First-principles data

We ran r2SCAN+rVV10 on Ge3Se4 (R-3m) (no spin) and found that its average volume per atom is 22.1 Å3/atom.

We ran DFT (r2SCAN) on AgAsTeO6 (P-31c) and found that its average volume per atom is 12.9 Å3/atom.

We ran hybrid DFT (HSE06) on tetragonal SrMgO2 (P4/mmm) and found that its average volume per atom is 13.9 Å3/atom.

When tetragonal Pd6AlSe2 (I4mm) is calculated with DFT (r2SCAN), the average volume per atom is 17.0 Å3/atom.

We ran r2SCAN+rVV10 on orthorhombic BaSc2Se4 (Pnma) and found that its average volume per atom is 25.6 Å3/atom.

When Sr3CaO4 (Pm-3m) (+0.5% uniaxial strain along [001]) is calculated with DFT (r2SCAN), the average volume per atom is 16.6 Å3/atom.

When trigonal Pt2InS3 (P-3m1) is calculated with DFT (r2SCAN), the average volume per atom is 19.5 Å3/atom.

When Cs2KLuI6 (Fm-3m) is calculated with r2SCAN+rVV10, the average volume per atom is 47.8 Å3/atom.

When rhombohedral Cd5Zn2Se7 (R3m) (+1.5% isotropic strain within the (0001) plane) is calculated with DFT (r2SCAN), the average volume per atom is 27.6 Å3/atom.

We ran DFT (r2SCAN) on monoclinic La4IrPt (C2/m) and found that its average volume per atom is 32.0 Å3/atom.

We ran DFT (r2SCAN) on Ra3Pb(SO4)4 (Pm) and found that its average volume per atom is 14.9 Å3/atom.

When monoclinic SrNiN3 (C2/m) is calculated with DFT (r2SCAN), the average volume per atom is 16.9 Å3/atom.

We ran r2SCAN+rVV10 on triclinic C16H16N2O3S (P-1) and found that its average volume per atom is 9.4 Å3/atom.

When tetragonal Mg4Pd2Zn (P4/mmm) is calculated with DFT (r2SCAN), the average volume per atom is 18.1 Å3/atom.

We ran DFT (r2SCAN) on trigonal Sc2InN3 (P-3m1) and found that its average volume per atom is 11.9 Å3/atom.

We ran PET-OMat-S (machine-learned potential) on monoclinic ZrTaSi2 (P21/m) and found that its average volume per atom is 16.4 Å3/atom.

When cubic Zr16Au17In15 (I-43m) is calculated with DFT (r2SCAN), the average volume per atom is 22.5 Å3/atom.

When hexagonal Co2Al5 (P63/mmc) is calculated with SevenNet-0 (machine-learned potential), the average volume per atom is 13.8 Å3/atom. In experiments on Co2Al5 (P63/mmc), the volume is 13.67 Å³/atom (diffraction).

We ran DFT (r2SCAN) on hexagonal chromium dinitride (P63/mmc) and found that its average volume per atom is 7.8 Å3/atom.

When monoclinic Ti2O3(TeO3) (P21) is calculated with r2SCAN+rVV10, the average volume per atom is 12.1 Å3/atom.

We ran r2SCAN+D3(BJ) on trigonal TiSn3S6Te2 (P3m1) and found that its average volume per atom is 24.2 Å3/atom.

When In3AlAs4 (Pm) (P1 order with 42% unlike pairs) is calculated with MACE-MPA-0 (machine-learned potential), the average volume per atom is 28.0 Å3/atom.

When triclinic LiCuInAlTe2S2 (P1) is calculated with hybrid DFT (HSE06), the average volume per atom is 24.9 Å3/atom.

When triclinic Ca2Al(OH)6I·2H2O (P1) is calculated with r2SCAN+rVV10, the average volume per atom is 11.3 Å3/atom.